Simulation summary

LDA run on PdAuIn2 (space group P-3m1), +3% biaxial (0001) strain at constant perpendicular cell length finished: lowest optical phonon at the zone centre (negative if imaginary) = 87.94 cm⁻¹
r2SCAN run on BeZnSi2As4 (space group I-42m) finished: lowest optical phonon at the zone centre (negative if imaginary) = 100.5 cm⁻¹, mean lattice thermal conductivity at 300 K = 40.14 W/(m K), lattice thermal conductivity across the c axis at 300 K = 42.15 W/(m K), lattice thermal conductivity along the c axis at 300 K = 36.10 W/(m K), mean lattice thermal conductivity at 300 K with a single isotope of each element = 42.38 W/(m K)
PET-OMat-S (machine-learned potential) run on TaPd2Al (space group P4/mmm), biaxial ε_∥ = -1%, (001) plane finished: lowest optical phonon at the zone centre (negative if imaginary) = 102.0 cm⁻¹
PBEsol run on Ga3AlP2Sb2 (space group P3m1) finished: lowest optical phonon at the zone centre (negative if imaginary) = 35.33 cm⁻¹
PET-OMat-S (machine-learned potential) run on WTiRuNi (space group Pmmm) finished: lowest optical phonon at the zone centre (negative if imaginary) = 108.5 cm⁻¹
r2SCAN run on LaZnPO (space group R-3m) finished: lowest optical phonon at the zone centre (negative if imaginary) = 73.20 cm⁻¹
PBEsol run on BeO (space group P63/m), at 3 GPa finished: lowest optical phonon at the zone centre (negative if imaginary) = 235.3 cm⁻¹, mean lattice thermal conductivity at 300 K = 95.59 W/(m K), lattice thermal conductivity across the c axis at 300 K = 63.31 W/(m K), lattice thermal conductivity along the c axis at 300 K = 160.2 W/(m K), mean lattice thermal conductivity at 300 K with a single isotope of each element = 95.91 W/(m K) [experimental value: BeO (P63mc) at ambient pressure: thermal conductivity 370 W/(m K) (300 K), thermal conductivity 2.5 W/(cm K) (approximate); BeO (bromellite, P63mc) at ambient pressure: thermal conductivity 370 W/(m K) (in the basal plane)]
PBEsol run on ordered Sn0.5Ge0.5O2 (space group Pmmm), uniaxial [100] strain of +4.5%, laterally clamped finished: lowest optical phonon at the zone centre (negative if imaginary) = 89.87 cm⁻¹